With PBEsol+D3(BJ), we obtain for TeAsCl (space group P3m1) a calculated direct gap Eg,dir of 0.948 eV. Calculations on La2Hf2SiO9 (space group C2/m) with evGW@r2SCAN yield a calculated direct gap Eg,dir of 7.572 eV. Calculations on RbCd2BO3Br2 (space group R32) (in the RbZn2BO3Br2 lattice) with PBEsol0 yield a calculated direct gap Eg,dir of 5.412 eV. With HSE06+D3(BJ), we obtain for C22H12S2 (space group P21) (P = 2 GPa) a calculated direct gap Eg,dir of 2.059 eV and a hole effective mass (harmonic mean over directions) of 1.877 mₑ. With GW (G0W0@HSE06), we obtain for TlInCd2F4Cl2 (space group I4mm) (at 4 GPa) a calculated direct gap Eg,dir of 4.713 eV. With mBJ, we obtain for In2GaAlSb3As (space group P1) (under biaxial strain of +2% in the (001) plane) a calculated direct gap Eg,dir of 0.574 eV. Calculations on C22F14 (space group C2/m) (P = 8 GPa) with HSE06+D3 yield a calculated direct gap Eg,dir of 2.995 eV. Measurements on C22F14 (P21/c) find an optical gap of 1.78 eV (film, spectroscopic ellipsometry). With HSE06 hybrid DFT, we obtain for Ag4TiTe4 (space group I-42m) (-4.5% biaxial strain in (110), no Poisson relaxation) a calculated direct gap Eg,dir of 1.897 eV, an energy difference ΔE with respect to the unstrained lattice of 36.80 meV/atom and an average in-plane normal stress (+ tensile, − compressive) of -4.951 GPa. With AM05, we obtain for RbLiMoO4 (space group I-4) a calculated direct gap Eg,dir of 4.681 eV. With HSEsol, we obtain for Cd3HgS2Te2 (space group P3m1) ([0001] axis strained uniaxially by +1%) a calculated direct gap Eg,dir of 0.407 eV, an energy difference ΔE with respect to the unstrained lattice of 0.104 meV/atom and an axial stress under uniaxial loading (tensile positive) of 0.652 GPa. Calculations on B3P2Sb (space group P3m1) with HSE06 hybrid DFT yield a calculated direct gap Eg,dir of 2.315 eV. With GAM, we obtain for Te2Se (space group R3m) a calculated direct gap Eg,dir of 0.729 eV.